BaTeMoO5F2 (P21/c, Z = 4, 293 K, diffraction) by measurement -> cell volume V 608.1 Å³
HoIn (Pm-3m, Z = 1, diffraction) by measurement -> cell volume V 53.75 Å³
Y5Si3 (Mn5Si3 type, P63/mcm, Z = 2) by measurement -> cell volume V 385.4 Å³
Eu2O3 (Ia-3, Z = 16, diffraction) by measurement -> cell volume V 1284 Å³